[DFT (PBE)] KI (space group Fm-3m), at 3 GPa: heat capacity at constant pressure at 300 K = 50.02 J/(mol K), entropy at 298.15 K = 96.42 J/(mol K) [measured: KI (Fm-3m) at ambient pressure: heat capacity 52.8 J/(mol K) (300 K), standard entropy 106.32 J/(mol K) (298.15 K)]
[DFT (PBEsol)] rock-salt CsF, at 2 GPa: heat capacity at constant pressure at 300 K = 49.72 J/(mol K), entropy at 298.15 K = 87.40 J/(mol K) [measured: CsF (Fm-3m) at ambient pressure: heat capacity 51.1 J/(mol K) (298 K), standard entropy 92.8 J/(mol K) (298 K)]